Calculated properties

Q: What does r2SCAN+rVV10 with HSE06 band edges give for ordered GeTe0.5Se0.5 (R3m, rhombohedral)?
A: The p-type doping limit above the VBM is -0.79 eV and the n-type Fermi-level limit below the conduction band edge is 0.43 eV.

Task: estimate the HSE06 + SOC result for CB electrons in cuprite (cuprous oxide).
Answer: maximum S²σ/τ at 300 K 3.9 ×10¹⁰ W/(m K² s), maximum S²σ/τ at 600 K 11 ×10¹⁰ W/(m K² s) and maximum S²σ/τ at 900 K 26 ×10¹⁰ W/(m K² s)

Q: What does r2SCAN+rVV10 give for the Ag(110) [Fm-3m]/AgAlSe2(101) [I-42d] interface (remark: this method failed a lab check: work of separation)?
A: The ideal work of separation is 1.24 J/m^2.

Q: What does r2SCAN+rVV10 give for a random solid solution of GaSe0.104S0.896 (P63/mmc, hexagonal)?
A: The mixing enthalpy ΔH_mix is 1.9 meV atom⁻¹, the ΔH_mix/[x(1 − x)] is 0.042 eV per shared site, the mass per unit volume is 4.04 g/cm^3 and the excess volume over the linear Vegard interpolation between end members is 0.2 %.

Task: estimate the r2SCAN result for Co4IrSc5 (P4/mmm, tetragonal).
Answer: ⟨q_Bader⟩(Sc) 1.47 e, ⟨q_Bader⟩(Co) -1.39 e and ⟨q_Bader⟩(Ir) -1.80 e

Task: estimate the r2SCAN result for Ni14AlSi (P4/mmm).
Answer: resistivity × MFP, worst axis 11.8 ×10⁻¹⁶ Ω m² and charge-current spin polarization P_j 48 %

Q: What does r2SCAN+rVV10 give for BBrCl4La4 (C2/m, monoclinic)?
A: The wavelength of the dip in R(λ) is 450 nm and the dip reflectance is 15 %.

Task: estimate the HSE06 result for Co3P4RuY2 (C222, orthorhombic).
Answer: calculated bandgap 0.00 eV

Q: What does HSE06 give for La2MgO6Si (R-3, rhombohedral)?
A: The calculated lowest direct band-gap energy E_dir is 5.778 eV.

Q: What does r2SCANh give for CsInCl3 (I4/m)?
A: The calculated smallest direct band-gap energy E_g,dir is 2.99 eV.
In experiments on it, the optical gap is 2.9 eV (charge-ordered distorted double perovskite, 300 K, optical absorbance in diamond anvil cell).

Task: estimate the r2SCAN+rVV10 result for the SmSI(0001) [R-3m]/NaScO2(10-14) [R-3m] interface.
Answer: ideal work of separation 0.240 J/m^2, shortest nearest-neighbor distance across the interface 3.38 Å and interface dipole potential -0.110 eV

Q: What does r2SCAN give for CoNb4Ni (I422, tetragonal)?
A: The Nb RMS displacement per axis at 298 K is 0.072 Å, the Co RMS displacement per axis at 298 K is 0.070 Å and the Ni RMS displacement per axis at 298 K is 0.068 Å.

Q: What does r2SCAN give for the (11-20) facet of Ca3Ge2Mg6Si3 (P63/m, hexagonal) (remark: perhaps lowered by a distortion)?
A: The γ_surf is 0.89 J/m^2.

Task: estimate the r2SCAN+U result for Ca2MnO6Zr (P21/c, monoclinic).
Answer: spacing between the uppermost valence band and the next one of like spin 0.00 eV

Task: estimate the r2SCAN + SOC result for CaK2Te4Th (P2/m, monoclinic).
Answer: VB spin splitting 0.00 meV, valence-band spin-splitting coefficient α 0.00 eV Å, spin splitting Δ_CB 0.00 meV and spin-splitting strength α in the conduction band 0.00 eV Å

Q: What does r2SCAN give for PdPt4Ag (P4/mmm)?
A: The bare conduction-electron plasma energy E_p is 5.81 eV, the minimum principal-axis bare plasma energy ħω_p,min is 4.35 eV, the Q_LSP (−ε′/ε″) at 633 nm is 0.99, the α_s (opaque sample) is 23 %, the visible light transmittance of a 10 nm film is 21 % and the width of the photon-energy range with hyperbolic dispersion is 0.00 eV.

Q: What does r2SCAN+U+rVV10 give for SrAgFe2Cl8 (C2/m)?
A: The ⟨q_Bader⟩(Ag) is 0.65 e, the ⟨q_Bader⟩(Sr) is 1.65 e, the ⟨q_Bader⟩(Fe) is 1.47 e and the ⟨q_Bader⟩(Cl) is -0.66 e.

Q: What does r2SCAN + SOC give for electrons in AgCuIn2Se4 (I-4) (remark: The undoped crystal's own electrons and holes change the coefficient by 10 μV/K or more up to 10¹⁸ per cm³ at 600 K and up to 10¹⁹ at 900 K, and the second set's often at heavier doping and lower temperature too. Those values hang on the gap, and on giving electrons and holes the same relaxation time. r2SCAN usually makes a gap too narrow. HSE06 gives these bands a gap of 0.77 eV)?
A: The maximum power factor divided by relaxation time at 300 K with a Seebeck coefficient magnitude of at least 100 μV/K is 0.62 ×10¹⁰ W/(m K² s), the maximum power factor divided by relaxation time at 600 K with a Seebeck coefficient magnitude of at least 100 μV/K is 2.0 ×10¹⁰ W/(m K² s) and the maximum power factor divided by relaxation time at 900 K with a Seebeck coefficient magnitude of at least 100 μV/K is 3.9 ×10¹⁰ W/(m K² s).

Q: What does r2SCAN give for C4HfUZr2 (R3m, rhombohedral)?
A: The modulus of elasticity in shear is 144 GPa and the tensile modulus is 352 GPa.

Q: What does r2SCAN give for CaLaPdSn2 (C2/m, monoclinic)?
A: The size of the La NMR quadrupolar coupling C_Q is 25.7 MHz, the frequency of the uppermost La NQR line is 5.50 MHz, the principal EFG component V_zz at the Pd site is 6.44 ×10²¹ V/m², the Pd quadrupolar asymmetry parameter η_Q is 0.02, the size of the Pd NMR quadrupolar coupling C_Q is 103 MHz and the frequency of the uppermost Pd NQR line is 30.8 MHz.

Q: What does r2SCAN + SOC give for mobile holes (h⁺) in Nb3S6Sn (P63/mcm, hexagonal) (remark: The undoped crystal's own electrons and holes change the coefficient by 10 μV/K or more up to 10²¹ per cm³ at 300 K, up to 10²¹ at 600 K and up to 10²¹ at 900 K, and the second set's often at heavier doping and lower temperature too. Those values hang on the overlap, and on giving electrons and holes the same relaxation time. r2SCAN can close a real gap. HSE06 gives these bands no gap)?
A: The Seebeck coefficient α for a doping density of 1e+18/cm³ at 900 K is 40 μV/K, the Seebeck coefficient α for a doping density of 1e+19/cm³ at 900 K is 40 μV/K, the Seebeck coefficient α for a doping density of 1e+20/cm³ at 900 K is 39 μV/K and the Seebeck coefficient α for a doping density of 1e+21/cm³ at 900 K is 33 μV/K.

Task: estimate the HSE06 result for CoGaRhO4 (P4122).
Answer: largest magnitude of the magnetisation integrated over one Co-centred atomic sphere 2.53 μB

Task: estimate the r2SCAN result for BaIrO5 (P-1, triclinic).
Answer: m_h at 35° to the (001) plane normal 0.63 m0, hole effective mass at 8° from the normal to the bc plane 5.2 m0 and hole effective mass m_h* at 35° from [010] 22 m0

Task: estimate the HSE06 result for FeNiCu2 (Pmm2).
Answer: calculated bandgap 0.00 eV

Q: What does r2SCAN give for beta-molybdenum trioxide (P21/c, monoclinic) (at T = 600 K)?
A: The lattice thermal conductivity along the a axis is 2.4 W/m·K, the κ_L,b is 2.4 W/m·K and the lattice thermal conductivity κ_l in the c direction is 4.5 W/m·K.

Q: What does r2SCAN give for P3Pt4Y2 (I-4m2, tetragonal)?
A: The principal EFG component V_zz at the Y site is -1.48 ×10²¹ V/m² and the Y quadrupolar asymmetry parameter η_Q is 0.89.

Task: estimate the r2SCAN result for O9Pt3Sr2 (I23, cubic) (at T = 600 K) (remark: metallic, and in good metals electrons carry most of the heat; the lattice part leaves out scattering by electrons, so may be too high).
Answer: lattice contribution to the thermal conductivity 2.6 W/m·K, isotopically pure lattice thermal conductivity 2.6 W/m·K, lattice thermal conductivity at a grain size of 100 nm 2.0 W/m·K, thermal diffusivity α (lattice only) 0.96 mm²/s, constant-volume heat capacity 2.68 MJ/(m³ K) and C_v-weighted anharmonic phonon linewidth as % of frequency 2.4

Q: What does r2SCAN+rVV10 give for HfZn3 (P63/mmc, hexagonal)?
A: The mass per unit volume is 10.07 g/cm^3, the formation energy ΔE_cp relative to the most competing phases is 9 meV atom⁻¹, the cohesive energy E_c is 3.17 eV per atom and the DOS at E_F is 0.44 per eV per atom.

Q: What does r2SCAN + SOC give for C13H9NO5 (P-1, triclinic)?
A: The VB spin splitting is 0.00 meV, the valence-band spin-splitting coefficient α is 0.00 eV Å, the spin splitting Δ_CB is 0.00 meV and the spin-splitting strength α in the conduction band is 0.00 eV Å.

Task: estimate the r2SCAN+D3(BJ) result for HfZr4S3Se7 (P3m1) (remark: without LO-TO splitting).
Answer: highest optical phonon frequency at Γ 324 cm-1

Task: estimate the r2SCAN + SOC result for electrons in BaNb2O3(AsO4)2 (R-3m).
Answer: maximum S²σ/τ at 300 K 17 ×10¹⁰ W/(m K² s), maximum S²σ/τ at 600 K 41 ×10¹⁰ W/(m K² s) and maximum S²σ/τ at 900 K 63 ×10¹⁰ W/(m K² s)

Task: estimate the r2SCAN+rVV10 with HSE06 band edges result for Au vacancy in La3Au3Bi4 (I-43d) (in the growth that favours it most).
Answer: defect formation enthalpy with the Fermi energy at midgap 0.29 eV